formula & method & unit cell volume [Å³] \\
\hline
Zn4B6O13 (I-43m, Z = 2, 140 K, diffraction) & experiment & 417.3 \\
KNaCuSi4O10 (P-1, 34 atoms per cell, diffraction) & experiment & 456.9 \\
Sr6V9S22O2 (R-3, hexagonal axes, 117 atoms per cell, diffraction) & experiment & 2341 \\
Cs2SbCl6 (I41/amd, Z = 8, powder neutron diffraction) & experiment & 2301 \\
K5In3F14 (chiolite type, P4/mnc, Z = 2) & experiment & 747.8 \\
Ag2O (cuprite type, Pn-3m, 6 atoms per cell) & experiment & 105.8 \\
PbSe (rock-salt, Fm-3m, Z = 4, 300 K) & experiment & 229.2 \\
YCrO3 (orthorhombic distorted perovskite, Pnma, 20 atoms per cell, 300 K, Pnma setting, powder X-ray diffraction) & experiment & 218.9 \\
Fe7Mo6 (μ, R-3m, hexagonal axes, 39 atoms per cell, X-ray diffraction) & experiment & 503.2 \\
H2C4S2N3 (P-1, Z = 4, 293 K, diffraction) & experiment & 565.1 \\
EuPd2Si2 (I4/mmm, Z = 2, 295 K, synchrotron powder X-ray diffraction) & experiment & 177.8 \\
RhTe2 (CdI2 type, P-3m1, Z = 1, high-temperature form, quenched from 1200 C, X-ray diffraction) & experiment & 71.99 \\